Cu3VS4 [P-43m], temperature: 300, grain: 50 | Boltzmann equation in PET-MAD, on a structure that the potential relaxed and DFT didn't | Tr(κL)/3 at 300 K (BTE, ML interatomic potential): 8.15 W/m-K | largest eigenvalue of the κl tensor at 300 K (MLIP + BTE): 8.15 W/m-K | LTC in the most thermally resistive direction at 300 K from the phonon Boltzmann equation with MLIP force constants: 8.15 W/m-K | κL,max/κL,min at 300 K (MLIP, BTE): 1.00 | directionally averaged lattice thermal conductivity κL of the isotopically pure crystal at 300 K from the phonon BTE with an ML potential: 8.23 W/m-K | MLIP-BTE average phonon linewidth normalized by frequency at 300 K: 1.78 %
NaBaI2Br [Pnma], temperature: 300 | Boltzmann equation in PET-MAD, on a structure that the potential relaxed and DFT didn't | Tr(κL)/3 at 300 K (BTE, ML interatomic potential): 0.55 W/m-K | largest eigenvalue of the κl tensor at 300 K (MLIP + BTE): 0.60 W/m-K | LTC in the most thermally resistive direction at 300 K from the phonon Boltzmann equation with MLIP force constants: 0.48 W/m-K | κL,max/κL,min at 300 K (MLIP, BTE): 1.26 | directionally averaged lattice thermal conductivity κL of the isotopically pure crystal at 300 K from the phonon BTE with an ML potential: 0.55 W/m-K | MLIP-BTE average phonon linewidth normalized by frequency at 300 K: 4.70 %
Hf4Te3Se5 [Pm], temperature: 300 | Boltzmann equation in PET-MAD, on a structure that the potential relaxed and DFT didn't | Tr(κL)/3 at 300 K (BTE, ML interatomic potential): 3.80 W/m-K | largest eigenvalue of the κl tensor at 300 K (MLIP + BTE): 6.73 W/m-K | LTC in the most thermally resistive direction at 300 K from the phonon Boltzmann equation with MLIP force constants: 0.78 W/m-K | κL,max/κL,min at 300 K (MLIP, BTE): 8.59 | directionally averaged lattice thermal conductivity κL of the isotopically pure crystal at 300 K from the phonon BTE with an ML potential: 3.82 W/m-K | MLIP-BTE average phonon linewidth normalized by frequency at 300 K: 2.11 %
AgBiS2 (silver bismuth sulfide) [C2/c], temperature: 300 | Boltzmann equation in PET-MAD, on a structure that the potential relaxed and DFT didn't | Tr(κL)/3 at 300 K (BTE, ML interatomic potential): 0.59 W/m-K | largest eigenvalue of the κl tensor at 300 K (MLIP + BTE): 0.68 W/m-K | LTC in the most thermally resistive direction at 300 K from the phonon Boltzmann equation with MLIP force constants: 0.49 W/m-K | κL,max/κL,min at 300 K (MLIP, BTE): 1.38 | directionally averaged lattice thermal conductivity κL of the isotopically pure crystal at 300 K from the phonon BTE with an ML potential: 0.59 W/m-K | MLIP-BTE average phonon linewidth normalized by frequency at 300 K: 7.92 % [observed: AgBiS2 (alloy, Fm-3m): thermal conductivity 0.68 W/(m K) (298 K, less the electrons' part)]
Mg2ZnO3 [P-3m1], temperature: 300 | Boltzmann equation in PET-MAD, on a structure that the potential relaxed and DFT didn't | Tr(κL)/3 at 300 K (BTE, ML interatomic potential): 11.65 W/m-K | largest eigenvalue of the κl tensor at 300 K (MLIP + BTE): 13.15 W/m-K | LTC in the most thermally resistive direction at 300 K from the phonon Boltzmann equation with MLIP force constants: 8.64 W/m-K | κL,max/κL,min at 300 K (MLIP, BTE): 1.52 | directionally averaged lattice thermal conductivity κL of the isotopically pure crystal at 300 K from the phonon BTE with an ML potential: 12.04 W/m-K | MLIP-BTE average phonon linewidth normalized by frequency at 300 K: 2.04 %
Ag3Cd3Ga11Te20 [R3], temperature: 300 | Boltzmann equation in PET-MAD, on a structure that the potential relaxed and DFT didn't | Tr(κL)/3 at 300 K (BTE, ML interatomic potential): 0.36 W/m-K | largest eigenvalue of the κl tensor at 300 K (MLIP + BTE): 0.40 W/m-K | LTC in the most thermally resistive direction at 300 K from the phonon Boltzmann equation with MLIP force constants: 0.35 W/m-K | κL,max/κL,min at 300 K (MLIP, BTE): 1.14 | directionally averaged lattice thermal conductivity κL of the isotopically pure crystal at 300 K from the phonon BTE with an ML potential: 0.37 W/m-K | MLIP-BTE average phonon linewidth normalized by frequency at 300 K: 3.36 %